Q: What does GW (G0W0 from HSE06) give for copper-site silver in stannite CdCu2S4Sn (I-42m) (1 in every 8 substituted) (remark: doubtful)?
A: The calculated widest gap in the density of states around EF is 0.732 eV.
In the lab, undoped CdCu2S4Sn (I-42m) shows a band gap of 1.45 eV.

Task: estimate the DFT (PBEsol) result for the tetragonal Al4HfIr5 (110) surface (P4/mmm) (film 4.2 angstroms in thickness).
Answer: surface energy per unit area 2.46 J/m^2

Task: estimate the DFT (r2SCAN) result for EuOsSi (P4/nmm).
Answer: calculated electronic band gap Eg with SOC included 0.00 eV

Task: estimate the EAM (force field) result for tetragonal AuCuPt2 (P4mm).
Answer: lowest q = 0 optical phonon frequency ν_opt (minus sign if imaginary) 67.52 cm⁻¹

Task: estimate the r²SCAN+D3(BJ)-ATM result for a neutral scandium-on-yttrium antisite defect in orthorhombic O4Sc2Y (Cmcm) (supercell of 42 atoms).
Answer: density of states within about 0.4 eV of the Fermi energy 0.234 states/eV per atom

Q: What does DFT (LDA) give for CdPb2ZnO4 (Imm2)?
A: The calculated direct band gap is 1.347 eV.

Q: What does DFT (r2SCAN) give for tetragonal N4WZn3 (I-42m)?
A: The bulk modulus is 163 GPa.

Task: estimate the HSEsol result for the (001) surface of Hf2Sb (I4/mmm) (14.2 Å film).
Answer: workfunction 4.24 eV

Task: estimate the DD-RSH-CAM result for O vacancy in BaMg(CO3)2 (R-3c).
Answer: (+2/0) CTL above the VBM 4.81 eV, (+2/0) CTL below the CBM 4.26 eV, (0/-1) CTL above the VBM 7.43 eV, (0/-1) CTL below the CBM 1.64 eV, (-1/-2) CTL above the VBM 8.36 eV and (-1/-2) CTL below the CBM 0.71 eV

Q: What does r²SCAN+U give for a randomly mixed alloy of ZnFe0.5V1.5O4 (I4_1/a)?
A: The mean atomic volume is 10.7 Å^3/atom.

Q: What does DFT (r2SCAN) give for orthorhombic Cu2Ga (Pnma)?
A: The mean Bader basin volume V_Bader of Cu is 12.1 Å3 and the mean Bader basin volume V_Bader of Ga is 13.2 Å3.

Task: estimate the DFT (r2SCAN) result for the (101) surface of Rh2CoSn (I4/mmm) (ending in half a plane of Sn over Rh).
Answer: atom-projected moment m of the Rh atoms closest to the surface 0.41 μ_B and atom-projected moment m of the Co atoms closest to the surface 2.24 μ_B

Q: What does DFT (r2SCAN) give for VIrAl2 (P4/mmm)?
A: The mean atomic volume is 14.2 Å^3/atom.

Task: estimate the DFT (r2SCAN) result for the cubic Mn15Ni16Sn (111) surface (Fm-3m).
Answer: surface energy per unit area 2.04 J/m^2

Q: What does HSE12s give for the hexagonal Mg2NiSi (10-10) surface (P6_3/mmc) (film 7.1 angstroms in thickness) (remark: doubtful)?
A: The workfunction is 3.54 eV.

Task: estimate the DFT (r2SCAN) result for monoclinic Ga2OSc4 (P2_1/m).
Answer: bulk modulus 76 GPa

Q: What does DFT (LDA) give for tetragonal In5P4Sb (I-4m2)?
A: The lowest q = 0 optical phonon frequency ν_opt (minus sign if imaginary) is 36.13 cm⁻¹.

Task: estimate the DFT (r2SCAN) result for rhombohedral GeLaSeY (R3m).
Answer: a-axis length 4.265 angstrom, unit-cell parameter c 21.02 angstrom, calculated density 5.708 g/cm^3 and mean NN distance 2.968 angstrom

Q: What does DFT (r2SCAN) give for tetragonal Hf2Rh2Sn (P4/mbm)?
A: The density of states at the Fermi energy is 0.26 per eV per atom.

Q: What does hybrid DFT (HSE06) give for tetragonal BaCl4Pb (P4/mmm)?
A: The bulk modulus is 35 GPa.

Task: estimate the r²SCAN with HSE06 band edges result for boron-site beryllium in trigonal BBa2BrO3 (P-3m1) (remark: further charges may be stable).
Answer: photoluminescence linewidth at 300 K for recombination of a conduction-band electron with the defect in charge state 0 0.70 eV

Q: What does r²SCAN+U give for PbMnO(BO3) (Pnma) (at 300 K)?
A: The cubic force at classical thermal amplitudes (% of harmonic) is 14, the percentage contribution of four-phonon processes to the scattering of heat-carrying phonons is 8 and the percentage of lattice thermal conductivity from wave-like tunnelling is 13.

Q: What does r²SCAN+U give for hexagonal Fe2O9Se3 (P6_3/m) (evaluated at temperature T = 300 K)?
A: The median group velocity of heat-carrying phonons along the direction of lowest thermal conductivity is 1.4 km/s and the κ-weighted median phonon lifetime for transport along the least conductive direction is 18 ps.

Task: estimate the DFT (r2SCAN) result for rhombohedral HNO2PRb (R-3).
Answer: modulus of rigidity (G) 17 GPa and Young's modulus 44 GPa